formula & space group & system & functional & remark & result & experiment \\
\hline
Be & P63/mmc & +2.4% uniaxial strain along [0001] & PBEsol & doubtful & resistivity from phonons at 300 K (in the basal plane) 3.486 μΩ cm; electron-phonon coupling constant λ 0.161 & unstrained Be (P63/mmc): resistivity 3.21 μΩ cm (in the basal plane, 293 K, critical evaluation of published data), electron–phonon coupling constant 0.23 (by McMillan's formula) \\
CNb2Sn MAX phase & - & - & PBEsol & - & resistivity from phonons at 300 K (in the basal plane) 12.19 μΩ cm; resistivity from phonons at 300 K (along c) 25.61 μΩ cm; electron-phonon coupling constant λ 0.404; electrons' mean free path at 300 K 7.807 nm & resistivity 57.7 μΩ cm (211 MAX phase, 300 K) \\
δ-AuSn & P63/mmc & - & PBEsol & - & resistivity from phonons at 300 K (in the basal plane) 9.949 μΩ cm; resistivity from phonons at 300 K (along c) 13.95 μΩ cm; electron-phonon coupling constant λ 0.491; electrons' mean free path at 300 K 10.44 nm & resistivity 11.1 μΩ cm (298 K), resistivity 10 μΩ cm (nickel arsenide structure, 298 K, approximate) \\
TaNbCN & P3m1 & on the lattice of TaMoCN & PBEsol & - & resistivity from phonons at 300 K (in the basal plane) 16.90 μΩ cm; resistivity from phonons at 300 K (along c) 35.31 μΩ cm; electron-phonon coupling constant λ 0.506; electrons' mean free path at 300 K 4.734 nm & - \\
D022 Al3Ta & - & - & r2SCAN & doubtful & resistivity from phonons at 300 K (in the basal plane) 22.65 μΩ cm; resistivity from phonons at 300 K (along c) 23.73 μΩ cm; electron-phonon coupling constant λ 0.107; electrons' mean free path at 300 K 34.17 nm & resistivity 141.9 μΩ cm \\
AlTi & P-6m2 & - & PBEsol & - & resistivity from phonons at 300 K (in the basal plane) 41.71 μΩ cm; resistivity from phonons at 300 K (along c) 72.10 μΩ cm; electron-phonon coupling constant λ 1.187; electrons' mean free path at 300 K 2.053 nm & AlTi (P4/mmm): resistivity 31 μΩ cm (295 K) \\
NTaTi & P3m1 & on the lattice of TiWN & r2SCAN & - & resistivity from phonons at 300 K (in the basal plane) 19.08 μΩ cm; resistivity from phonons at 300 K (along c) 12.31 μΩ cm; electron-phonon coupling constant λ 0.203; electrons' mean free path at 300 K 14.39 nm & - \\
LaNi2P2 & I4/mmm & - & PBEsol & - & resistivity from phonons at 300 K (in the basal plane) 28.07 μΩ cm; resistivity from phonons at 300 K (along c) 17.07 μΩ cm; electron-phonon coupling constant λ 0.335; electrons' mean free path at 300 K 7.871 nm & resistivity 152 μΩ cm (polycrystal, 300 K, four-probe ac) \\
MoVN2 & P-6m2 & - & r2SCAN & - & resistivity from phonons at 300 K (in the basal plane) 11.68 μΩ cm; resistivity from phonons at 300 K (along c) 162.8 μΩ cm; electron-phonon coupling constant λ 0.323; electrons' mean free path at 300 K 7.370 nm & - \\
Al & Fm-3m & +2% uniaxial strain along [001] & r2SCAN & - & resistivity from phonons at 300 K (in the basal plane) 2.173 μΩ cm; resistivity from phonons at 300 K (along c) 2.134 μΩ cm; electron-phonon coupling constant λ 0.381; electrons' mean free path at 300 K 26.76 nm & unstrained Al (Fm-3m): resistivity 2.8 μΩ cm (bulk), electron–phonon coupling constant 0.38 (by McMillan's formula, inverted McMillan formula from Tc and the Debye temperature); unstrained Al (fcc, Fm-3m): resistivity 2.67 μΩ cm (293 K) \\
fluorite-type PtSn2 & - & -3% uniaxial strain along [111] & PBEsol & - & resistivity from phonons at 300 K (in the basal plane) 11.66 μΩ cm; resistivity from phonons at 300 K (along c) 12.38 μΩ cm; electron-phonon coupling constant λ 0.347; electrons' mean free path at 300 K 13.20 nm & - \\
PTa & P63/mmc & on the lattice of VP & r2SCAN & - & resistivity from phonons at 300 K (in the basal plane) 16.57 μΩ cm; resistivity from phonons at 300 K (along c) 12.76 μΩ cm; electrons' mean free path at 300 K 10.96 nm & unstrained PTa (I41md): resistivity 77.98 μΩ cm (single crystal, in the basal plane, 300 K, dc transport in a PPMS) \\
C2TaZr & P4/mmm & 1 + 1 superlattice & PBEsol & doubtful & resistivity from phonons at 300 K (in the basal plane) 18.24 μΩ cm & - \\
Cd3Hf & I4/mmm & - & PBEsol & - & resistivity from phonons at 300 K (in the basal plane) 34.52 μΩ cm; resistivity from phonons at 300 K (along c) 37.28 μΩ cm; electron-phonon coupling constant λ 0.692; electrons' mean free path at 300 K 4.077 nm & - \\
CsCl-type LaMg & - & -1% uniaxial strain along [001] & r2SCAN & - & resistivity from phonons at 300 K (in the basal plane) 59.94 μΩ cm; resistivity from phonons at 300 K (along c) 62.19 μΩ cm; electron-phonon coupling constant λ 0.646; electrons' mean free path at 300 K 2.905 nm & - \\
hcp Mg & P63/mmc & - & r2SCAN & - & resistivity from phonons at 300 K (in the basal plane) 4.397 μΩ cm; resistivity from phonons at 300 K (along c) 3.712 μΩ cm; electron-phonon coupling constant λ 0.230; electrons' mean free path at 300 K 26.93 nm & resistivity 4.54 μΩ cm (single crystal, in the basal plane, 291 K), resistivity 3.94 μΩ cm (single crystal, along c, 300 K), electron–phonon coupling constant 0.35 (empirical, from tunnelling, Tc and specific heat) \\